Computed values

RhPb [P6/mmm] by PBE → volume per atom 21.6 Å3/atom [observed: volume = 20.61 Å³/atom (diffraction)]
lithium samarium selenide LiSmSe2 [Fd-3m, no. 227] by PBE → volume per atom 24.5 Å3/atom
CuAu-ordered Al0.5Ga0.5As [P-4m2, no. 115] by PBE → volume per atom 23.8 Å3/atom
Heusler SnNi2Lu by r2SCAN → volume per atom 15.9 Å3/atom [observed: volume = 15.97 Å³/atom (diffraction)]
ordered Mg2Sn0.25Si0.75 [Pm-3m, no. 221] by PBEsol → volume per atom 22.1 Å3/atom
Sc-Mg-Pt-Sn compound ScMg5Pt6Sn3 [P3m1, no. 156] by PBE → volume per atom 19.6 Å3/atom
RbPaS3 [Pnma] by r2SCAN → volume per atom 29.8 Å3/atom
Zr-Tl compound ZrTl [P4/mmm, no. 123] by r2SCAN → volume per atom 22.5 Å3/atom
rubidium metazirconate [Cmc21, no. 36] by r2SCAN → volume per atom 19.6 Å3/atom
cesium sodium lead antimonide CsNa4PbSb [R3m, no. 160] by r2SCAN → volume per atom 35.4 Å3/atom
alpha-quartz silicon(IV) oxide [P3121, no. 152], at 4 GPa by Vashishta (force field) → volume per atom 11.5 Å3/atom [observed: SiO2 (P3221) at ambient pressure: volume = 12.57 Å³/atom (diffraction)]
MgCN2 [R3m] by r2SCAN → volume per atom 13.2 Å3/atom
Cs2SnAs2 [Ibam] by r2SCAN+rVV10 → volume per atom 39.3 Å3/atom [observed: volume = 39.40 Å³/atom (diffraction)]
CuHg3Te2I3 [P1] by r2SCAN+rVV10 → volume per atom 34.8 Å3/atom
rock-salt MgS [Fm-3m], +3% uniaxial strain along [001] by r2SCAN → volume per atom 17.8 Å3/atom [observed: unstrained MgS (Fm-3m): volume = 17.61 Å³/atom (diffraction)]
CsInI3 [Pm-3m] by r2SCAN+rVV10 → volume per atom 44.0 Å3/atom
Fe-Pt-Al compound FePt2Al3 [P-3m1, no. 164] by r2SCAN → volume per atom 13.7 Å3/atom
Ti-Nb-Mo compound TiNbMo2 [Fm-3m, no. 225] by PBE → volume per atom 16.4 Å3/atom
AlBP2 [P3m1, no. 156] by PBEsol → volume per atom 15.8 Å3/atom
Pd-Cu-Zn compound Pd2CuZn [Fm-3m, no. 225] by PBEsol → volume per atom 13.3 Å3/atom
NaLiY2Se4 [Cm] by LDA → volume per atom 22.7 Å3/atom
cubic cadmium difluoride by PBEsol → volume per atom 13.1 Å3/atom [observed: volume = 13.03 Å³/atom (diffraction)]
LaRh4As12 [Im-3] by r2SCAN → volume per atom 18.8 Å3/atom
LiCrCl2F2 [P-421m] by r2SCAN+U → volume per atom 15.8 Å3/atom